Calculated properties

r2SCAN run on Zr2Ir2Sn (No. 127) finished: enthalpy of formation = -0.8 eV/atom
HSE06 run on Lu2TiO5 (C2/c) finished: lowest optical phonon frequency at Γ (imaginary shown as negative) = -137.6 cm^-1
r2SCAN+rVV10 run on ordered In0.2Ga0.8Sb (No. 160) finished: Vzz(In) = 1.59 ×10²¹ V/m², η of the EFG at In = 0.00, abs(CQ) for In = 29.8 MHz, frequency of the uppermost In NQR line = 4.96 MHz
r2SCAN run on moganite (SiO2) (C2/c), +1.5% biaxial strain in the (100) plane finished: atomic volume = 13 A^3/atom [experiment: unstrained SiO2 (C2/c): volume = 12.67 Å³/atom (298 K, diffraction)]
PBEsol0 run on SnPb3STeSe2 (No. 25) finished: calculated direct gap Eg,dir = 1.296 eV
SevenNet-0 (machine-learned potential) run on titanium dioxide-II (No. 60), uniaxial [010] strain of +1.2% finished: atomic volume = 11 A^3/atom [experiment: unstrained TiO2 (P42/mnm): volume = 10.39 Å³/atom (diffraction)]
r2SCAN+rVV10 run on TiGe2(111) [Fddd]/LaScO3(111) [Pnma] interface (remark: this method failed a lab check: work of separation) finished: interface separation energy = 0.99 J/m²
HSE06 run on Rb2MgZr2Se6 (No. 12) finished: calculated VBM–CBM gap = 1.9 eV
r2SCAN run on Ca3AlO (No. 221) finished: atomic volume = 22 A^3/atom
r2SCAN run on TaNb6Pt (No. 38) finished: orbital-resolved DOS at EF for Ta 5d (eV⁻¹ per Ta atom) = 0.45, orbital-resolved DOS at EF for Nb 4d (eV⁻¹ per Nb atom) = 0.54, orbital-resolved DOS at EF for Pt 5d (eV⁻¹ per Pt atom) = 0.20
rVV10 run on lithium aluminum selenide (LiAlSe2) (No. 115) finished: atomic volume = 23 A^3/atom
r2SCAN run on Ba4SrBi3O12 (No. 229) finished: enthalpy of formation = -2.1 eV/atom
r2SCAN+rVV10 run on Fd-3m C(111) on R-3m SmSI(0001) finished: smallest cross-interface atomic separation = 2.67 Å
r2SCAN run on Sc6TiS8 (Fm-3m) finished: orbital-resolved DOS at EF for Sc 3d (eV⁻¹ per Sc atom) = 0.61, orbital-resolved DOS at EF for Ti 3d (eV⁻¹ per Ti atom) = 1.67, orbital-resolved DOS at EF for S 3p (eV⁻¹ per S atom) = 0.057
r2SCAN run on InPF6 (No. 166) finished: Vzz(F) = 18.7 ×10²¹ V/m², η of the EFG at F = 0.08
r2SCAN shifted to the HSE06 gap run on lithium hexafluorozirconate (Li2ZrF6) (No. 15) finished: refractive index at 589 nm for light polarized at 47° to a = 1.53, b-axis refractive index at 589 nm = 1.54, n(589 nm) at 23° from c = 1.57
r2SCAN run on SrRu3O9 (No. 11), (021) slab, outermost layer 2 O, subsurface O finished: vacuum work function = 6.2 eV
PET-OMat-S+D3(BJ) (machine-learned potential) run on VTeI (No. 11) (remark: without LO-TO splitting) finished: ω_max(Γ) = 279 cm^-1
PET-OMat-S (machine-learned potential) run on ordered Sn2CdTe2.5S0.5 (No. 65) finished: bulk elastic modulus = 33 GPa
r2SCAN+rVV10 run on Sc6GaTe5 (No. 12) finished: Fermi-level density of states g(EF) in the presence of SOC = 0.55 per eV per atom
r2SCAN + SOC run on yttrium tetraboride (YB4) (No. 127) (remark: The undoped crystal's own electrons and holes change the coefficient by 10 μV/K or more up to 10²¹ per cm³ at 300 K, up to 10²¹ at 600 K and up to 10²¹ at 900 K, and the second set's often at heavier doping and lower temperature too. Those values hang on the overlap, and on giving electrons and holes the same relaxation time. r2SCAN can close a real gap. HSE06 gives these bands no gap) finished: conductivity-to-relaxation-time ratio (undoped, a direction, 300 K) = 170 ×10¹⁸ per Ω m s, conductivity-to-relaxation-time ratio (undoped, a direction, 600 K) = 170 ×10¹⁸ per Ω m s, conductivity-to-relaxation-time ratio (undoped, a direction, 900 K) = 170 ×10¹⁸ per Ω m s, undoped electrical conductivity over relaxation time along the c axis at room temperature = 360 ×10¹⁸ per Ω m s, undoped electrical conductivity over relaxation time along the c axis at 600 K = 360 ×10¹⁸ per Ω m s, undoped electrical conductivity over relaxation time along the c axis at 900 K = 370 ×10¹⁸ per Ω m s
r2SCAN+rVV10 run on Ca2HgSb (Amm2) finished: Fermi-level density of states g(EF) in the presence of SOC = 0.22 per eV per atom
r2SCAN+rVV10 run on C26H22N4O10Zn2 (No. 2) finished: N 2p electron count per atom (filled states) = 3.3, occupied N 2p band center relative to the valence band maximum = -5.40 eV, H 1s electron count per atom (filled states) = 0.7, occupied H 1s band center relative to the valence band maximum = -5.99 eV, Zn 3d electron count per atom (filled states) = 9.9, occupied Zn 3d band center relative to the valence band maximum = -4.97 eV
HSE06+D3(BJ) run on ordered In0.5Ga0.5S0.75Se0.25 (No. 160) finished: calculated VBM–CBM gap = 1.7 eV
PBE0 run on TbVO4 (I41/amd) finished: enthalpy of formation = -3.2 eV/atom
r2SCAN+rVV10 run on Ti2VTeSe4 (No. 1) finished: density = 5.60 g/cm^3, ΔE vs. competing phases = 11 meV atom⁻¹, cohesive energy = 4.67 eV/atom, total DOS at the Fermi energy = 0.23 per eV per atom
WC run on Cs4Cu2PBi (No. 38) finished: CBM effective mass = 0.25 m_0
r2SCAN+U run on Li3PuCl7 (Cm) finished: magnetisation μ0M = 0.16 T
HSE06 run on Ga2Al2PAs3 (Pmm2), neutral As vacancy (site 2 of 2), 32-atom cell, from the pure elements (remark: doubtful: it includes the strain energy of another functional's geometry) finished: E_f = 4.4 eV
r2SCAN+DMFT at 600 K with a fixed double counting, paramagnetic run on CaCu5-type YFe5 finished: DMFT bandgap Eg in the PM phase = 0.0 eV, maximum root-mean-square z component of the instantaneous local moment in DMFT = 2.24 μ_B, largest long-lived local moment along one axis in paramagnetic DMFT = 1.55 μ_B
r2SCAN+rVV10 run on Rb2VS3 (No. 12) finished: average Bader volume of Rb = 28.5 Å3, average Bader volume of V = 10.4 Å3, average Bader volume of S = 36.4 Å3
r2SCAN run on Mg4AlSn (No. 123) finished: R at λ = 450 nm = 68 %, R at λ = 550 nm = 59 %, R at λ = 633 nm = 51 %, R at λ = 650 nm = 48 %